| Compound | Space group | Method | Mean linear thermal expansivity at 300 K [ppm/K] | Mode-averaged Grüneisen parameter at T = 300 K | C$_{p}$ at 300 K [J/(mol K)] | Third-law entropy at 298.15 K [J/(mol K)] | experimental value |
|---|---|---|---|---|---|---|---|
| rock-salt OZn | Fm$\bar{3}$m, #225 | PBEsol | 13.78 | 2.111 | 44.24 | 48.10 | OZn (Fm-3m): linear thermal expansion coefficient = 15.9 10⁻⁶/K (nanostructure, 298 K, X-ray powder diffraction); OZn (P63mc): Grüneisen parameter = 0.81, standard entropy = 44 J/(mol K) (298 K); OZn (zincite, P63mc): heat capacity = 40.25 J/(mol K) (298 K) |